Calculated properties

We ran r²SCAN on Sc2Ni6Si (C2/m, No. 12) and found that its energy above hull (E_hull) is 37 meV atom⁻¹, its cohesive energy (E_coh) is 5.04 eV per atom, its total density of states (TDOS) at EF is 0.48 per eV per atom, its bare electronic specific heat coefficient γ is 10.26 mJ/(mol K²) and its ρ is 6.75 g cm⁻³.

We ran r²SCAN on Cu3AsS4 (P-43m) and found that its phonon entropy at 50 K is 28.0 J/(mol K), its phonon entropy at 100 K is 84.0 J/(mol K), its phonon entropy at 200 K is 182.4 J/(mol K), its phonon entropy at 298 K is 252.0 J/(mol K), its phonon entropy at 600 K is 385.6 J/(mol K) and its phonon entropy at 1000 K is 486.4 J/(mol K). Experimentally, Cu3AsS4 (phase not stated) has a standard entropy of 278 J/(mol K) (298 K, EMF).

We ran r²SCAN on Ca2Zn4SnGe3 (P-4m2, No. 115) and found that its energy above hull (E_hull) is 38 meV atom⁻¹, its cohesive energy (E_coh) is 2.85 eV per atom, its total density of states (TDOS) at EF is 0.15 per eV per atom, its bare electronic specific heat coefficient γ is 3.6 mJ/(mol K²), its ρ is 5.59 g cm⁻³ and its formation energy with SOC is -0.354 eV per atom.

When Mn2P (P4/nmm, No. 129) is calculated with PBEsol+DMFT (remark: not the ground state), the electronic heat capacity coefficient is 47.76 mJ/(mol K²). In experiments on Mn2P (P-62m), the Sommerfeld coefficient is 23.7 mJ/(mol K²) (by adiabatic calorimetry).

When Zr3Ir6Fe2Co (C2/m, No. 12) is calculated with PBEsol+DMFT, the electronic heat capacity coefficient is 94.37 mJ/(mol K²).

When melt-quenched amorphous GeS (atomic ratio Ge:S = 49:51) is calculated with r²SCAN+rVV10 (remark: a learned potential made the glass), the vibrational entropy at 300 K is 3.96 k_B per atom and the phonon zero-point energy is 36.4 meV atom⁻¹.

When Ba5SrPd4 (C2/m, No. 12) is calculated with r²SCAN, the energy above hull (E_hull) is 53 meV atom⁻¹, the cohesive energy (E_coh) is 3.30 eV per atom, the total density of states (TDOS) at EF is 0.46 per eV per atom, the bare electronic specific heat coefficient γ is 10.9 mJ/(mol K²) and the ρ is 5.03 g cm⁻³.

We ran r²SCAN on MgZrPd2Zn2 (P-3m1, No. 164) and found that its energy above hull (E_hull) is 97 meV atom⁻¹, its cohesive energy (E_coh) is 3.58 eV per atom, its total density of states (TDOS) at EF is 0.65 per eV per atom, its bare electronic specific heat coefficient γ is 9.24 mJ/(mol K²) and its ρ is 7.67 g cm⁻³.

We ran a learned potential, quasi-harmonic to first order, at constant pressure, without any electrons' part, on a structure that the potential relaxed and DFT didn't on Fe2Co7Al2B8 (Immm, No. 71) and found that its heat capacity at constant pressure at 300 K by a learned potential is 355 J/(mol K).

We ran r²SCAN on Cu3Sb(s) and found that its reaction volume change ΔV/V0 (elements → compound) is -11.28 %, its formation energy relative to the pure elements is 38.76 kJ/mol, its energy above competing phases is 38.76 kJ/mol, its elastic modulus is 71.900 GPa, its bulk elastic modulus is 97.7 GPa and its shear modulus is 26.1 GPa.

When UNiSn (F-43m, No. 216) is calculated with r²SCAN, the energy above hull (E_hull) is 0.0 meV atom⁻¹, the cohesive energy (E_coh) is 4.83 eV per atom, the total density of states (TDOS) at EF is 0.17 per eV per atom, the bare electronic specific heat coefficient γ is 1.20 mJ/(mol K²), the ρ is 10.5 g cm⁻³ and the formation energy with SOC is -0.387 eV per atom. When it is measured, the Sommerfeld coefficient is 20.01 mJ/(mol K²) (MgAgAs type, low-temperature C/T, lowest T or extrapolated to 0 K).

We ran r²SCAN on Sc6As3PS2 (C2/m) and found that its energy above hull (E_hull) is 8 meV atom⁻¹, its cohesive energy (E_coh) is 5.32 eV per atom, its total density of states (TDOS) at EF is 0.29 per eV per atom, its bare electronic specific heat coefficient γ is 8.0 mJ/(mol K²) and its ρ is 4.23 g cm⁻³.